Computed values

- ordered Sr0.2Ca0.8O (space group #12): a hybrid's calculation of manganese's light (HSE06 ΔSCF on r2SCAN+U's structure, scaled to measurement) photon energy of Mn(II) emission 2.049 eV
- C14H16O2Pd (space group #20): r2SCAN+rVV10 convex hull distance ΔE_hull 212 meV/atom, atomization energy per atom 4.81 eV/atom, density 1.88 g cm⁻³
- Rh4SiSb3 (space group Pm): r2SCAN meta-GGA (ρλ)_max (worst transport axis) 31.7 ×10⁻¹⁶ Ω m²
- B20 NiSi (space group P213): r2SCAN meta-GGA atomic volume 11.1 Å^3/atom [lab value: NiSi (Pnma): volume = 12.15 Å³/atom (diffraction)]
- Ca-Mg-Au compound Ca8MgAu2 (space group #12): r2SCAN meta-GGA zz component of the Mg electric-field-gradient tensor in its principal axis system -0.88 ×10²¹ V/m², Mg-site field-gradient asymmetry parameter 0.40, magnitude of the Mg quadrupole coupling constant 4.22 MHz, highest NQR transition frequency for Mg 1.23 MHz
- P21/c CaTiSiO5(100) on P63mc CdSe(10-10): r2SCAN+rVV10 with HSE06 band edges valence band lineup (CaTiSiO5 measured from CdSe) -2.53 eV, conduction band lineup (CaTiSiO5 measured from CdSe) 0.745 eV
- TiCl3 (titanium chloride) (space group #15): r2SCAN+U+rVV10 phonon cutoff frequency 408 cm-1, arithmetic mean of the phonon frequencies 198 cm-1, Θ_D from the first moment of the phonon DOS 379 K, width of the widest forbidden frequency range between phonon bands 18 cm-1, phonon zero-point energy E_ZP 36.8 meV/atom, gravimetric heat capacity at constant volume (298 K) 0.591 J g⁻¹ K⁻¹
- CsUSe2 (cesium uranium selenide) (space group #166): r2SCAN+rVV10 solar absorptance at zero transmittance 82 %, visible light transmission (VLT) through a 10 nm film 90 %, energy width ΔE of the hyperbolic window 0.00 eV, ⟨ε_2^inter⟩ (800–2500 nm) 4.0
- Mg2VO2(BO3) (space group Pbam): r2SCAN+U first-neighbor distance r(B–O) 1.38 Å, first-neighbor distance r(V–O) 1.96 Å, first-neighbor distance r(Mg–O) 1.97 Å
- KNa2AsO4 (space group #121): PBEsol+U+D3(BJ) average electron effective mass 0.45 m0
- NaZn4As3 (sodium zinc arsenide) (space group #166), hole transport: HSE06+SOC thermopower S with 1e+18 carriers/cm³ at 300 K 358 μV K⁻¹, thermopower S with 1e+19 carriers/cm³ at 300 K 184 μV K⁻¹, thermopower S with 1e+20 carriers/cm³ at 300 K 83 μV K⁻¹, thermopower S with 1e+21 carriers/cm³ at 300 K 22 μV K⁻¹
- Mg-Ti-Fe compound MgTi4Fe2 (space group #139): r2SCAN meta-GGA shear modulus 49 GPa, modulus of elasticity 126 GPa
- Sc8C2N2Se3S (space group #12), (001) plane strained biaxially by -3%: r2SCAN meta-GGA longest N bond length in the first coordination shell 2.311 Å, out-of-plane strain normal to (001) 1.630 %
- BaPd2Ge (space group Pmmn): r2SCAN meta-GGA D(E_F) 0.38 per eV per atom
- Cs3Rb4NaCl8 (cesium rubidium sodium chloride) (space group #166): r2SCAN+rVV10 first-neighbor distance r(Na–Cl) 3.13 Å, first-neighbor distance r(Rb–Cl) 3.23 Å, first-neighbor distance r(Cs–Cl) 3.38 Å
- SrMg2O3 (strontium magnesium oxide) (space group #71), evaluated at temperature T = 300 K: r2SCAN meta-GGA lattice thermal conductivity κ_L 11 W/m-K, phonon thermal conductivity of the isotopically pure crystal 11 W/m-K, phonon thermal conductivity κ_ph in grains of size 100 nm 7.4 W/m-K, lattice heat diffusivity 4.2 mm²/s, isochoric heat capacity per unit volume 2.66 MJ/(m³ K), anharmonic phonon line width in % of frequency (heat-capacity-weighted average) 1.9